Simulation summary

Formula & Space group & Case & expt. & Theory & Result \\
\hline
monoclinic Mo$_2$ZrO$_8$ & C2/m & +3.38% shear, axes [100] and [010] & - & rVV10 & theoretical min. direct gap 3.035 eV \\
Sn3Si3N8 & C2 & +0.5% uniaxial strain along [001] & - & GW (G0W0@r2SCAN) & theoretical min. direct gap 3.019 eV \\
rhombohedral AlKSbH & R3m & +2% equibiaxial strain in (0001), other strain components zero & - & vdW-DF3-opt1 & theoretical min. direct gap 1.705 eV \\
rhombohedral Al$_3$InAsSb$_3$ & R3m & - & - & GW (G0W0@r2SCAN) & theoretical min. direct gap 0.571 eV \\
monoclinic InCdRbI$_4$Br$_2$ & C2 & +0.75% (001) biaxial strain & - & hybrid DFT (HSE06) & theoretical min. direct gap 3.042 eV; energy difference ΔE with respect to the unstrained lattice 0.357 meV per atom; mean in-plane normal stress in the tension-positive convention 0.195 GPa \\
trigonal Ga$_3$AlSb$_2$As$_2$ & P3m1 & 4 GPa & - & mTASK & theoretical min. direct gap 0.463 eV \\
TaIrSn & F-43m & - & smallest direct gap = 2.4 eV (powder, diffuse reflectance) & hybrid DFT (HSE06) & theoretical min. direct gap 2.347 eV \\
KLaZrTiO6 & F-43m & - & - & TASK & theoretical min. direct gap 3.313 eV \\